Calculated properties

When monoclinic Cs2LiNp2S6 [C2/m] is calculated with r2SCAN+rVV10, the distance to the convex hull is 71 meV/atom, the cohesive energy of the solid is 4.49 eV/atom and the mass density is 4.71 g cm⁻³.
We ran AM05 on Ba2ZrSnO6 [Fm-3m] (at 4.5 GPa) and found that its average volume per atom is 14 Å³/atom.
When Ti3O3N2 [Cm] is calculated with r2SCAN meta-GGA (remark: signs depend on the cell's orientation), the linear electrooptic coefficient r23 (ionic term) is 5.76 pm/V, the linear electrooptic coefficient r53 (ionic term) is -3.11 pm/V, the linear electrooptic coefficient r33 (ionic term) is 3.48 pm/V, the linear electrooptic coefficient r42 (ionic term) is 1.86 pm/V, the linear electrooptic coefficient r31 (ionic term) is -1.42 pm/V and the linear electrooptic coefficient r62 (ionic term) is 1.48 pm/V.
When rhombohedral TiRuO3 [R-3] is calculated with HSE06 hybrid DFT, the calculated widest band gap in the vicinity of the Fermi level is 1.625 eV and the calculated highest occupied to lowest unoccupied eigenvalue gap is 1.625 eV.
We ran r2SCAN+rVV10 on monoclinic C4H2N3O4Rb [P21/c] and found that its average volume per atom is 11 Å³/atom. Experimentally, it has a volume of 11.94 Å³/atom (298 K, diffraction).
When CuGaSeS [I212121] (at 600 K) is calculated with r2SCAN meta-GGA, the third- to second-order force ratio F3/F2 in percent at classical thermal displacements is 29, the Γ_4ph as a percentage of Γ_total for heat-carrying phonons is 24 and the percentage of lattice thermal conductivity from wave-like tunnelling is 6.
When F on Se's site in BaAg2GeSe4 [I222] (in the growth that favours it most) is calculated with r2SCAN+rVV10 with HSE06 band edges, the formation energy at the VBM for charge state +1 is 1.57 eV and the formation energy at the VBM for charge state -1 is 2.03 eV.
We ran r2SCAN-L on cubic KTaO3 and found that its electron band mass is 0.43 m0. In the lab, it shows an electron mass of 0.5 m_e (density-of-states, degenerate n-type, Schottky barrier tunnelling).